First-principles data

orthorhombic ordered Zr0.5Ti0.5O2 (P21212)
functional: GGA-PBE
remark: doubtful
static dielectric constant κ: 110.6
lab value: Zr0.5Ti0.5O2 (disordered (high-temperature form), Pbcn): static permittivity = 42.4 (ceramic, at 8.3 GHz, 94% dense, quenched, cation-disordered)

monoclinic WTeO5 (P21), without spin polarization
functional: r²SCAN+rVV10
ρ: 6.35 g/cc
atomization energy per atom: 5.38 eV per atom

monoclinic Na6Mn5S8 (C2)
functional: r²SCAN
ρ: 2.54 g/cc
atomization energy per atom: 3.63 eV per atom

orthorhombic Mg2BN2Cl (Imm2)
functional: r²SCAN
ΔH_f: -1.34 eV per atom

tetragonal ordered AgBr0.5Cl0.5 (P4/mmm)
functional: rSCAN
remark: doubtful: it includes the strain energy of another functional's geometry
ΔE_mix vs. Fm-3m AgCl and Fm-3m AgBr: 5.502 meV atom⁻¹

Ge2SbBiSe5, sheet, two layers, turned 180°, Se over Sb
functional: r²SCAN+rVV10
binding energy per unit area between the two layers: 0.295 J/m^2

monoclinic Cs2BiReO6 (Cm)
functional: HSE
computed E_g (direct): 2.62 eV

CuAu-ordered In0.5Ga0.5P (P-4m2)
functional: PET-OMAD-S (machine-learned potential)
ΔH_f: -0.28 eV per atom

cubic Laves phase YRh2
functional: PET-OMAD-S (machine-learned potential)
mean atomic volume: 17.1 Å³/atom
lab value: volume = 17.29 Å³/atom (diffraction)

Y2ZnO4 (I4/mmm)
functional: r²SCAN
ρ: 5.80 g/cc
atomization energy per atom: 6.09 eV per atom

cubic MnB (Pm-3m)
functional: GGA-PBE
ρ: 6.76 g/cc
energy relative to competing phases: 468 meV atom⁻¹
atomization energy per atom: 5.10 eV per atom
N(E_F): 0.78 per eV per atom
lab value: MnB (orthorhombic, Pnma): density = 6.45 g/cm³

orthorhombic LiNb2O5(OH) (Pmn21)
functional: r²SCAN+rVV10
ρ: 4.57 g/cc
energy relative to competing phases: 31 meV atom⁻¹
atomization energy per atom: 6.04 eV per atom